First-principles data

L12 Ir3Zr, (001) biaxial strain, ε = +3% by revPBE => volume 16.4 Å³/atom; vs lab value: unstrained Ir3Zr (Pm-3m): volume 15.29 Å³/atom (diffraction)